Calculated properties

* CaCuGe2O6 in P21/c, at 600 K: r²SCAN phonon frequency below which 50% of the heat is carried 67 cm^-1, phonon frequency below which 90% of the heat is carried 192 cm^-1
* Bi4SiTe7 in P-3m1, No. 164: r²SCAN+rVV10 rate of change of the band gap with pressure -140 meV/GPa, calculated V(dE_g/dV) 4.14 eV, calculated direct-gap volume deformation potential a_V 4.19 eV, B 29.5 GPa
* Li2Cu3(SeO3)2(SeO4)2 in C2/c, No. 15: r²SCAN single-axis rms displacement u_rms (Li, 0 K) 0.088 Å, single-axis rms displacement u_rms (Cu, 0 K) 0.045 Å, single-axis rms displacement u_rms (Se, 0 K) 0.039 Å, single-axis rms displacement u_rms (O, 0 K) 0.063 Å
* Zn4P6N12S in I-43m, No. 217, sulfur-site arsenic, in equilibrium with the phases into which the crystal would decompose: r²SCAN with HSE06 band edges defect formation energy at mid-gap 0.18 eV
* HgAuSeF in P21/m: MPB, on r²SCAN with the gap of HSE06 minimum waveguide pitch (two guides, λ = 1550 nm) 1385 nm
* La7NBr12 in R-3, No. 148: HSE06 calculated E_gap 0.00 eV
* D03 Fe3Al: r²SCAN volume magnetization μ_0M 1.79 T, spin polarization P at the Fermi energy -71 % [measured: saturation magnetisation = 1.1 T (293 K)]
* C9H8N2O in P-1: r²SCAN+rVV10 shifted to the HSE06 gap optical absorption edge at 1 μm⁻¹ (direct transitions only) 3.40 eV, calculated blueshift of the absorption onset from the bandgap 0.07 eV, optical absorption edge at 10 μm⁻¹ (direct transitions only) 3.49 eV, direct-transition absorption coefficient α(589 nm) 0.00 per μm, ideal solar cell efficiency η (thickness L = 0.5 μm, direct absorption) 1.7 %
* K2LiGeBr5 in Cmc21: r²SCAN+rVV10 absolute value of eQV_zz/h at the germanium nucleus 21.6 MHz, max. NQR freq. (Ge) 3.57 MHz
* Ra2GdPaO6 in Fm-3m, No. 225: r²SCAN max. NQR freq. (O) 0.433 MHz
* K4H2ClBr in P2/m: PBEsol+D3 softest optical mode frequency at q = 0 (negative if unstable) 51.20 cm^-1
* La2Pd4AsP3 in P-4m2, No. 115: r²SCAN bare intraband plasma frequency ħω_p 3.93 eV, lowest bare plasma energy over all polarisations 2.80 eV, lowest volume plasmon energy E_p 15.36 eV, solar absorptance of an opaque sample 46 %, visible light transmittance of a 10 nm film 34 %, spectral width of the hyperbolic regime 0.00 eV
* RbCaSb in P4/nmm, No. 129, at 600 K: r²SCAN+rVV10 lattice thermal conductivity κ_L of an individual 100 nm crystallite along the a axis 0.79 W m-1 K-1, single-grain lattice thermal conductivity κ_l (b axis, 100 nm grain) 0.79 W m-1 K-1, single-grain lattice thermal conductivity κ_l (c axis, 100 nm grain) 0.43 W m-1 K-1
* Cd5CrNi2O8 in P4/mmm, No. 123: r²SCAN mass per unit volume 7.433 g/cm^3, avg. NN distance r_NN 2.145 Å, a 4.422 Å, c 9.817 Å, average Cd-site bond length (6 nearest neighbors) 2.342 Å
* SnVO(PO4) in P-1: r²SCAN+U ω_max 1142 cm^-1, highest zone-center longitudinal optical phonon frequency 1133 cm^-1, arithmetic mean of the phonon frequencies 431 cm^-1, Θ_D from the first moment of the phonon DOS 827 K, largest frequency gap in the phonon band structure 316 cm^-1, phonon zero-point energy E_ZP 80.2 meV per atom
* a-AlTiTeOx (Al:Ti:Te = 72:15:13): r²SCAN+rVV10 (remark: a learned potential made the glass) harmonic c_V at 100 K 0.208 J g⁻¹ K⁻¹, harmonic c_V at 150 K 0.348 J g⁻¹ K⁻¹, harmonic c_V at 200 K 0.469 J g⁻¹ K⁻¹, harmonic c_V at 250 K 0.566 J g⁻¹ K⁻¹, harmonic c_V at 300 K 0.642 J g⁻¹ K⁻¹, harmonic c_V at 400 K 0.744 J g⁻¹ K⁻¹
* MgLa3Pt2AuIn2 in Amm2, Hg substituting for In, 1 in 8: r²SCAN a 4.152 Å, b lattice parameter 13.55 Å, c 7.774 Å, mean dopant–neighbour distance over the 12 closest atoms 3.282 Å, change in average atomic volume -0.049 %
* MgCd2Te3 in Cc, No. 9: r²SCAN with spin–orbit coupling valence-band spin splitting 0.00 meV, linear-in-k valence-band spin-splitting parameter 0.05 eV Å, spin splitting of the conduction band 0.00 meV
* Tl2Sn2S3 in C2/c, No. 15, (100) slab, outermost layer a half layer of S, subsurface TlSn: r²SCAN+rVV10 half the trace of the surface stress tensor (tensile positive) -0.1 N/m
* BaErAgS3 in C2/m, No. 12: r²SCANh mean atomic volume 24.4 Å^3/atom [measured: volume = 24.02 Å³/atom (diffraction)]
* RbPBr6 in C2/m, No. 12, +1.5% biaxial strain in the (001) plane: r²SCAN softest optical mode frequency at q = 0 (negative if unstable) 25.80 cm^-1
* Y8GeSb5 in I-4: r²SCAN+rVV10 worst-axis resistivity scaling figure of merit ρ_0 × λ 47.1 ×10⁻¹⁶ Ω m², transport spin polarisation 75 %
* DyFe2SiC in Cmcm, No. 63, (112) slab, outermost layer Fe, subsurface Si: r²SCAN half the trace of the surface stress tensor (tensile positive) 0.9 N/m
* KCuAu6 in C2/m, No. 12: r²SCAN enthalpy of formation -0.12 eV per atom
* CeO2(111) (fluorite type) with a CuZn(110) overlayer: r²SCAN+rVV10 (remark: this method failed a lab check: a work of adhesion's change between two substrates) work of interfacial separation per unit area 1.14 J/m², work of adhesion W_ad (at most 2γ_metal) 1.14 J/m², contact angle 107 deg
* TlMnOSe in P4/nmm: PBEsol net magnetic moment μ 0.91 μB per atom
* Sc3Ni2Ir in P4/mmm, No. 123: r²SCAN PDOS(E_F) of scandium 3d orbitals per eV per atom of Sc 0.40, PDOS(E_F) of nickel 3d orbitals per eV per atom of Ni 0.44, PDOS(E_F) of iridium 5d orbitals per eV per atom of Ir 0.23
* SnS(100)/Ge(111): r²SCAN+rVV10 interface separation energy 0.731 J/m², minimum interfacial distance 2.34 Å, interfacial dipole -1.10 eV
* Pa5CN4 in Immm, No. 71: r²SCAN distance between the nearest protactinium and nitrogen atoms 2.46 Å, distance between the nearest protactinium and carbon atoms 2.48 Å
* Ba4Au2In in Cmmm, No. 65: r²SCAN Ba 5p electron count per atom (filled states) 6.0, centroid of the occupied Ba 5p PDOS (E_F = 0) -14.39 eV, Au 5d electron count per atom (filled states) 9.9, centroid of the occupied Au 5d PDOS (E_F = 0) -4.38 eV, In 5s electron count per atom (filled states) 1.7, centroid of the occupied In 5s PDOS (E_F = 0) -5.03 eV
* Lu2RuO6 in C2/c, No. 15: r²SCAN site magnetic moment (max.) 0.84 μB, volume magnetization μ_0M 0.00 T, E(lowest non-FM order) − E(FM) -19 meV per magnetic atom
* Ni2GaSbO6 in R3: r²SCAN+U Pugh's ratio B/G 2.14, P-wave velocity V_P 7.10 km s⁻¹, transverse speed of sound 3.81 km s⁻¹, Debye velocity 4.26 km s⁻¹, Θ_D 582 K, κ_L,min 1.7 W m-1 K-1